Computed values

Compound & Space group & Case & Theory & Remark & Result & lab value \\
\hline
BaLi4Sb2 & R-3m, No. 166 & - & hybrid DFT (HSE06) & - & lattice parameter a 4.754 angstrom; c 26.31 angstrom; density 3.952 g/cc; mean distance to the closest neighbouring atom 2.899 angstrom & - \\
orthorhombic LaGaO3 & - & geometry optimized with r2SCAN & DD-r2SCANH with spin-orbit coupling & - & calculated direct band gap 6.45 eV & band gap = 4.4 eV (orthorhombic perovskite) \\
rhombohedral RbLaO2 (10-14) on tetragonal CuGaSe2 (110) & - & - & r2SCAN+rVV10 with HSE06 band edges & - & ΔEv (RbLaO2 relative to CuGaSe2) -1.12 eV; ΔEc (RbLaO2 relative to CuGaSe2) 2.26 eV & - \\
B1 NaBr & - & - & hybrid DFT (HSE06) & - & calculated direct band gap 5.34 eV & optical gap = 6.7 eV (lowest absorption peak) \\
MgGe3S2Se2 & R-3m & - & SevenNet-l3i5 (machine-learned potential) & - & lowest zone-center optical phonon frequency (negative if imaginary) -64.54 cm-1 & - \\
Na2Mn2CrO6 & C2 & - & r2SCAN+U & - & formation enthalpy -2.09 eV/atom & - \\
CsAgMnTe3 & P21/m, No. 11 & - & r2SCAN+rVV10 & - & EFG tensor eigenvalue Vzz for Cs 6.52 ×10²¹ V/m²; EFG asymmetry parameter η at the Cs site 0.54; abs(CQ) for Cs 0.541 MHz; highest nuclear quadrupole resonance frequency of cesium 0.112 MHz; EFG tensor eigenvalue Vzz for Ag -1.69 ×10²¹ V/m²; EFG asymmetry parameter η at the Ag site 0.51 & - \\
Sc3Ni7Ga2 & R-3m & - & DFT (r2SCAN) & metallic, and in good metals electrons carry most of the heat & B/G 2.06; speed of sound (longitudinal) 6.03 km s⁻¹; shear sound velocity 3.27 km s⁻¹; average speed of sound 3.65 km s⁻¹; Debye temp. 456 K; κph,min 1.2 W/(m K) & - \\